Computed values

formula	symmetry	functional	pressure derivative of the highest mode frequency [cm-1/GPa]	mode Grüneisen parameter of the highest-frequency phonon	lowest Grüneisen parameter among modes from 50 cm-1 upward	volumetric elastic modulus [GPa]	expt.
Bi2CaMg2	P-3m1	r2SCAN+rVV10	5.6	0.93	0.93	40	bulk modulus = 37 GPa (synchrotron XRD in a diamond anvil cell)
Bi2O2(SeO4)	Ccce	r2SCAN	4.3	0.58	0.16	116	-